First-principles data

* scandium dichloride (P-3m1, trigonal): r2SCAN+rVV10, for its lowest face E_surf 0.12 J m-2, work function Φ 3.50 eV
* CsPdPb4 (I4/mcm, tetragonal): r2SCAN magnetization M 0.00 Bohr magnetons per atom
* germanium triphosphide (R-3m, rhombohedral): WC formation energy from the elements -0.05 eV/atom
* Nowotny–Juza lithium zinc phosphide: PBEsol formation energy from the elements -0.55 eV/atom
* HfTaVC2 (R3m): r2SCAN ρλ along the c-axis 22.47 10⁻¹⁶ Ω m²
* Zr2SeS3 (P-3m1, trigonal): r2SCAN+rVV10 density 4.19 g/cm^3, energy relative to competing phases 2 meV atom⁻¹, cohesive energy (E_coh) 5.72 eV/atom
* NiCuAl2 (P4/mmm): PBEsol elastic-constant Debye temperature TD 491.4 K
* TaON (I41md): HSE06 cell volume per atom 13.0 Å³/atom [expt.: TaON (P21/c): volume 10.76 Å³/atom (diffraction)]
* LiTi3N4 (Cmmm, orthorhombic): r2SCAN bulk modulus K 243 GPa
* MgPbSe2 (P4/mmm): PBEsol cell volume per atom 25.0 Å³/atom
* LaRh2SnSi (P4/nmm, tetragonal): r2SCAN density 8.42 g/cm^3, energy relative to competing phases 34 meV atom⁻¹, cohesive energy (E_coh) 5.52 eV/atom, density of states at the Fermi energy 0.53 per eV per atom
* Pd4Ge (I4/m, tetragonal): PBE density 10.83 g/cm^3, energy relative to competing phases 35 meV atom⁻¹, cohesive energy (E_coh) 4.05 eV/atom, density of states at the Fermi energy 0.42 per eV per atom